C<sub>2</sub>N<sub>2</sub>S<sub>2</sub>Se (Pnma) by r²SCAN+D3(BJ)-ATM => CBM effective mass 0.79 m_e
Sn<sub>2</sub>As<sub>2</sub>Te<sub>5</sub> (P-3m1) by r²SCAN+rVV10 => stiffness matrix element C<sub>11</sub> 89.6 GPa, stiffness matrix element C<sub>12</sub> 23.3 GPa, stiffness matrix element C<sub>13</sub> 27.4 GPa, stiffness matrix element C<sub>33</sub> 42.5 GPa, stiffness matrix element C<sub>44</sub> 39.0 GPa, stiffness matrix element C<sub>14</sub> -18.4 GPa
Fe5Ga3Ge2 (Cmcm) by DFT-r2SCAN => Bader partial charge averaged over Fe sites 0.08 e, Bader partial charge averaged over Ga sites 0.05 e, Bader partial charge averaged over Ge sites -0.28 e
MgB<sub>2</sub>C<sub>2</sub> (Pnnm), electron transport by r²SCAN + spin-orbit coupling => S at carrier concentration 1e+18 cm⁻³ and T = 300 K -566 μV K⁻¹, S at carrier concentration 1e+19 cm⁻³ and T = 300 K -369 μV K⁻¹, S at carrier concentration 1e+20 cm⁻³ and T = 300 K -185 μV K⁻¹, S at carrier concentration 1e+21 cm⁻³ and T = 300 K -67 μV K⁻¹
Ti3TaNb2GeSi2 (Amm2) by DFT (LDA) => near-Fermi-level density of states (DOS, window half-width ≈ 0.2 eV) 0.833 states/eV per atom
Sn3O5Te (P21/m) by r²SCAN+rVV10 => net spin moment 0.00 Bohr magnetons per atom
MgGeIn<sub>2</sub>Ga<sub>2</sub>O<sub>8</sub> (Cm) by DFT-PBEsol => CBM effective mass 1.04 m_e
hcp rhenium by r²SCAN0 => isotropic shear modulus 201 GPa, orientation-averaged Young's modulus 520 GPa, ν<sub>iso</sub> 0.296, elastic tensor component C<sub>11</sub> 774 GPa, elastic tensor component C<sub>12</sub> 293 GPa, elastic tensor component C<sub>13</sub> 222 GPa [experiment: shear modulus = 178 GPa, Young's modulus = 460 GPa (hcp, 293 K), Poisson's ratio = 0.293, C11 = 613 GPa (hcp, single crystal), C12 = 277 GPa (hexagonal, single crystal, 293 K, ultrasonic), C13 = 206 GPa (single crystal, 298 K, adiabatic)]
groutite (manganese(III) oxyhydroxide) by r²SCAN+U => root-mean-square displacement of hydrogen atoms along a at 298 K 0.149 Å, b-axis RMS displacement of H at 298 K 0.139 Å, H c-axis RMS displacement at 298 K 0.108 Å
nickel chromate (NiCrO<sub>4</sub>) (Cmcm), at 600 K by r²SCAN+U => 100 × F<sub>cubic</sub>/F<sub>harmonic</sub> at classical thermal displacements 20, four-phonon scattering as a percentage of all scattering of heat-carrying phonons 10, percentage contribution of tunneling to thermal conductivity 6
monoclinic gallium(III) oxide, positive charge carriers (holes) by r²SCAN + spin-orbit coupling => S at carrier concentration 1e+18 cm⁻³ and T = 600 K 829 μV K⁻¹, S at carrier concentration 1e+19 cm⁻³ and T = 600 K 631 μV K⁻¹, S at carrier concentration 1e+20 cm⁻³ and T = 600 K 433 μV K⁻¹, S at carrier concentration 1e+21 cm⁻³ and T = 600 K 235 μV K⁻¹
RbCr<sub>5</sub>S<sub>8</sub> (C2/m), at 300 K by DFT-r2SCAN => 100 × F<sub>cubic</sub>/F<sub>harmonic</sub> at classical thermal displacements 16, four-phonon scattering as a percentage of all scattering of heat-carrying phonons 11, percentage contribution of tunneling to thermal conductivity 3